Simulation summary

compound; symmetry; case; method; result; measured
wurtzite InSb; -; -; PBEsol; "lowest zone-center optical phonon frequency (negative if imaginary) 26.65 cm^-1; mean linear thermal expansivity at 300 K 4.734 ppm/°C; α⊥c(300 K) 4.374 ppm/°C; linear expansion coefficient α∥c at 300 K 5.455 ppm/°C; Grüneisen parameter at 300 K 0.521; Cp at 300 K 48.48 J/(mol K)"; InSb (F-43m): linear thermal expansion coefficient = 5.04 10⁻⁶/K (300 K, handbook value), linear thermal expansion coefficient = 5 10⁻⁶/K (293 K, provisional recommended value), Grüneisen parameter = 0.8, heat capacity = 49.1 J/(mol K) (273.2 K)
Be; P6_3/mmc; at p = 3 GPa; PBEsol; "lowest zone-center optical phonon frequency (negative if imaginary) 477.0 cm^-1; mean linear thermal expansivity at 300 K 9.106 ppm/°C; α⊥c(300 K) 10.04 ppm/°C; linear expansion coefficient α∥c at 300 K 7.236 ppm/°C; Grüneisen parameter at 300 K 1.116; Cp at 300 K 15.29 J/(mol K)"; "Be (A3, P63/mmc) at ambient pressure: linear thermal expansion coefficient = 11 10⁻⁶/K (single crystal, along c); Be (P63/mmc) at ambient pressure: Grüneisen parameter = 1.16, heat capacity = 16.44 J/(mol K) (298.15 K, assessed calorimetry); Be (hexagonal, P63/mmc) at ambient pressure: linear thermal expansion coefficient = 11.3 10⁻⁶/K (302 K); Be (α, hcp, P63/mmc) at ambient pressure: linear thermal expansion coefficient = 12 10⁻⁶/K (in the basal plane, 293 K)"
InN; -; -; PBEsol; "lowest zone-center optical phonon frequency (negative if imaginary) 83.73 cm^-1; mean linear thermal expansivity at 300 K 3.826 ppm/°C; α⊥c(300 K) 3.915 ppm/°C; linear expansion coefficient α∥c at 300 K 3.650 ppm/°C; Grüneisen parameter at 300 K 0.737; Cp at 300 K 39.32 J/(mol K)"; linear thermal expansion coefficient = 3.8 10⁻⁶/K (wurtzite, 298 K), linear thermal expansion coefficient = 3.75 10⁻⁶/K (wurtzite, in the basal plane, 260 K), linear thermal expansion coefficient = 2.9 10⁻⁶/K (along c, 295 K), heat capacity = 9.96 cal/(mol K) (298.15 K)
MgTiSe3; R-3; -; PBEsol; "lowest zone-center optical phonon frequency (negative if imaginary) 63.97 cm^-1; mean linear thermal expansivity at 300 K 14.55 ppm/°C; Grüneisen parameter at 300 K 1.550; Cp at 300 K 120.35 J/(mol K); entropy (298.15 K) 179.25 J/(mol K)"; -
ScInGaN3; P3m1; -; PET-OMAD-S (machine-learned potential); "lowest zone-center optical phonon frequency (negative if imaginary) 111.5 cm^-1; mean linear thermal expansivity at 300 K 10.80 ppm/°C; α⊥c(300 K) 11.93 ppm/°C; linear expansion coefficient α∥c at 300 K 8.552 ppm/°C; Grüneisen parameter at 300 K 2.066; Cp at 300 K 123.96 J/(mol K)"; -
Ga2PSb; P3m1; -; PET-OMAD-S (machine-learned potential); "lowest zone-center optical phonon frequency (negative if imaginary) 51.89 cm^-1; mean linear thermal expansivity at 300 K 6.426 ppm/°C; α⊥c(300 K) 10.77 ppm/°C; linear expansion coefficient α∥c at 300 K -2.256 ppm/°C; Grüneisen parameter at 300 K 0.734; Cp at 300 K 92.68 J/(mol K)"; -
Al2PN; R3m; -; PBEsol; "lowest zone-center optical phonon frequency (negative if imaginary) 148.2 cm^-1; mean linear thermal expansivity at 300 K 5.078 ppm/°C; α⊥c(300 K) 6.658 ppm/°C; Grüneisen parameter at 300 K 0.805; Cp at 300 K 76.16 J/(mol K); entropy (298.15 K) 67.28 J/(mol K)"; -
SrRh2Ge2; I4/mmm; -; PBEsol; "lowest zone-center optical phonon frequency (negative if imaginary) 125.2 cm^-1; mean linear thermal expansivity at 300 K 10.96 ppm/°C; Grüneisen parameter at 300 K 1.469; Cp at 300 K 120.40 J/(mol K); entropy (298.15 K) 168.05 J/(mol K)"; -
α-Zr; P6_3/mmc; -; PBE; "lowest zone-center optical phonon frequency (negative if imaginary) 76.23 cm^-1; mean linear thermal expansivity at 300 K 6.487 ppm/°C; Grüneisen parameter at 300 K 1.030; Cp at 300 K 25.09 J/(mol K); entropy (298.15 K) 41.06 J/(mol K)"; linear thermal expansion coefficient = 5.85 10⁻⁶/K (hcp, 293 K), Grüneisen parameter = 0.9 (high-temperature harmonic limit, corrected to fixed volume, thermal expansion and bulk modulus), heat capacity = 25.2 J/(mol K) (α, 300 K), standard entropy = 9.2 cal/(mol K) (298 K)
Cu2As; P4/nmm; -; PBEsol; "lowest zone-center optical phonon frequency (negative if imaginary) 68.20 cm^-1; mean linear thermal expansivity at 300 K 18.04 ppm/°C; Grüneisen parameter at 300 K 2.319; Cp at 300 K 75.24 J/(mol K); entropy (298.15 K) 114.03 J/(mol K)"; -
pyrite FeS2; Pa-3; at 5 GPa; PBEsol; "lowest zone-center optical phonon frequency (negative if imaginary) 228.4 cm^-1; mean linear thermal expansivity at 300 K 6.211 ppm/°C; Grüneisen parameter at 300 K 1.444; Cp at 300 K 59.64 J/(mol K); entropy (298.15 K) 47.49 J/(mol K)"; "FeS2 (Pa-3) at ambient pressure: heat capacity = 62.17 J/(mol K) (298 K); FeS2 (cubic, Pa-3) at ambient pressure: linear thermal expansion coefficient = 8.78 10⁻⁶/K (298 K, X-ray camera); FeS2 (pyrite, Pa-3) at ambient pressure: Grüneisen parameter = 1.47, standard entropy = 52.93 J/(mol K) (298.15 K)"
In2AlPSb2; I-4m2; -; PET-OMAD-S (machine-learned potential); "lowest zone-center optical phonon frequency (negative if imaginary) 48.90 cm^-1; mean linear thermal expansivity at 300 K 5.183 ppm/°C; Grüneisen parameter at 300 K 0.598; Cp at 300 K 140.04 J/(mol K); entropy (298.15 K) 221.40 J/(mol K)"; -
CdZn2O3; I-4m2; -; PET-OMAD-S (machine-learned potential); "lowest zone-center optical phonon frequency (negative if imaginary) 73.41 cm^-1; mean linear thermal expansivity at 300 K 3.238 ppm/°C; Grüneisen parameter at 300 K 0.477; Cp at 300 K 123.96 J/(mol K); entropy (298.15 K) 150.60 J/(mol K)"; -
monoclinic ZrO2; -; -; PET-OMAD-S (machine-learned potential); "lowest zone-center optical phonon frequency (negative if imaginary) 96.41 cm^-1; mean linear thermal expansivity at 300 K 5.266 ppm/°C; Grüneisen parameter at 300 K 0.768; Cp at 300 K 57.27 J/(mol K); entropy (298.15 K) 51.30 J/(mol K)"; linear thermal expansion coefficient = 7.59 10⁻⁶/K (monoclinic, 298 to 1273 K), heat capacity = 56.1 J/(mol K) (baddeleyite, 298 K), standard entropy = 50.6 J/(mol K) (monoclinic, 298 K)
rhombohedral LaOF; -; -; PBEsol; "lowest zone-center optical phonon frequency (negative if imaginary) 101.9 cm^-1; mean linear thermal expansivity at 300 K 11.97 ppm/°C; Grüneisen parameter at 300 K 1.854; Cp at 300 K 66.42 J/(mol K); entropy (298.15 K) 74.07 J/(mol K)"; -
MgAgAs-type LuPtSb; -; -; PBEsol; "lowest zone-center optical phonon frequency (negative if imaginary) 140.1 cm^-1; mean linear thermal expansivity at 300 K 9.217 ppm/°C; Grüneisen parameter at 300 K 1.791; Cp at 300 K 73.68 J/(mol K); entropy (298.15 K) 120.72 J/(mol K)"; -
LiHF2; R-3m; -; PBEsol; "lowest zone-center optical phonon frequency (negative if imaginary) 158.9 cm^-1; mean linear thermal expansivity at 300 K 33.98 ppm/°C; α⊥c(300 K) 45.80 ppm/°C; linear expansion coefficient α∥c at 300 K 10.34 ppm/°C; Grüneisen parameter at 300 K 1.493; Cp at 300 K 67.28 J/(mol K)"; heat capacity = 16.77 cal/(mol K) (298 K)
YPd2Si2; I4/mmm; -; PET-OMAD-S (machine-learned potential); "lowest zone-center optical phonon frequency (negative if imaginary) 107.6 cm^-1; mean linear thermal expansivity at 300 K 11.38 ppm/°C; Grüneisen parameter at 300 K 1.981; Cp at 300 K 116.15 J/(mol K); entropy (298.15 K) 153.45 J/(mol K)"; -
Ta2VN3; P-6m2; -; PBEsol; "lowest zone-center optical phonon frequency (negative if imaginary) 133.6 cm^-1; mean linear thermal expansivity at 300 K 4.446 ppm/°C; α⊥c(300 K) 4.756 ppm/°C; linear expansion coefficient α∥c at 300 K 3.826 ppm/°C; Grüneisen parameter at 300 K 1.556; Cp at 300 K 109.44 J/(mol K)"; -
AgAl3; I4/mmm; -; PET-OMAD-S (machine-learned potential); "lowest zone-center optical phonon frequency (negative if imaginary) 110.8 cm^-1; mean linear thermal expansivity at 300 K 26.16 ppm/°C; α⊥c(300 K) 31.00 ppm/°C; linear expansion coefficient α∥c at 300 K 16.49 ppm/°C; Grüneisen parameter at 300 K 2.785; Cp at 300 K 99.72 J/(mol K)"; -
AgGaTe2; I-42d; -; PET-OMAD-S (machine-learned potential); "lowest zone-center optical phonon frequency (negative if imaginary) 32.06 cm^-1; mean linear thermal expansivity at 300 K 9.081 ppm/°C; Grüneisen parameter at 300 K 0.937; Cp at 300 K 97.32 J/(mol K); entropy (298.15 K) 177.88 J/(mol K)"; linear thermal expansion coefficient = 4.2 10⁻⁶/K, standard entropy = 186.8 J/(mol K) (298 K, EMF)
ordered In0.5Sc0.5N; P3m1; -; PET-OMAD-S (machine-learned potential); "lowest zone-center optical phonon frequency (negative if imaginary) 115.3 cm^-1; mean linear thermal expansivity at 300 K 2.878 ppm/°C; Grüneisen parameter at 300 K 0.555; Cp at 300 K 38.40 J/(mol K); entropy (298.15 K) 40.46 J/(mol K)"; -
breithauptite (NiSb); -; -; PET-OMAD-S (machine-learned potential); "lowest zone-center optical phonon frequency (negative if imaginary) 141.3 cm^-1; mean linear thermal expansivity at 300 K 16.02 ppm/°C; α⊥c(300 K) 14.53 ppm/°C; linear expansion coefficient α∥c at 300 K 19.00 ppm/°C; Grüneisen parameter at 300 K 2.336; Cp at 300 K 49.14 J/(mol K)"; heat capacity = 49.7 J/(mol K) (B8, 298 K)
Cd2ZnS3; P3m1; -; PBEsol; "lowest zone-center optical phonon frequency (negative if imaginary) 35.64 cm^-1; mean linear thermal expansivity at 300 K 4.517 ppm/°C; Grüneisen parameter at 300 K 0.529; Cp at 300 K 138.12 J/(mol K); entropy (298.15 K) 206.70 J/(mol K)"; -